Computed values

[r2SCAN+rVV10] Cd1 Cl6 Cs2 Ge1 (space group Fm-3m): V/N = 28.7 Å3/atom
[PET-OMat-S (machine-learned potential)] Bi1 Mn2 (space group P4/nmm) (remark: not the ground state): V/N = 19.1 Å3/atom
[MS2] sigma-Ta2Al (space group P42/mnm): V/N = 16.6 Å3/atom
[r2SCAN+rVV10] Ta3TeI3Br4 (space group P3m1): V/N = 29.4 Å3/atom
[r2SCAN] Ba2 Br2 Hg1 O2 (space group C2/m), +2.4% uniaxial strain along [001]: V/N = 26.9 Å3/atom
[r2SCAN] O4 Sr2 Ta1 (space group I4/mmm), at 2 GPa: V/N = 14.4 Å3/atom
[PBEsol] lithium uranate (Li2UO4) (space group Cmmm): V/N = 12.6 Å3/atom [experimental value: Li2UO4 (Pnma): volume 11.73 Å³/atom (diffraction)]
[r2SCAN] Cd4 O5 Sr1 (space group I4/m): V/N = 13.8 Å3/atom
[r2SCAN] Ta3Mo5 (space group P4/mmm): V/N = 16.4 Å3/atom
[SOGGA] Sn3As2SeS5 (space group P1): V/N = 24.4 Å3/atom
[PBEsol] Bi1 Lu5 S4 (space group Immm): V/N = 20.7 Å3/atom
[r2SCAN] Al2 Ti1 V1 (space group P4/mmm): V/N = 15.4 Å3/atom
[r2SCAN] Cd1 Mg2 O3 (space group P-3m1): V/N = 10.5 Å3/atom
[r2SCAN+rVV10] hexagonal ditungsten trinitride: V/N = 11.1 Å3/atom
[r2SCAN+D3(BJ)] α-nitrogen (N) (remark: doubtful: the pseudopotential, basis or grid may have caused an error): V/N = 19.7 Å3/atom
[r2SCAN] yttrium oxyborate (Y3BO6) (space group Pnma): V/N = 13.1 Å3/atom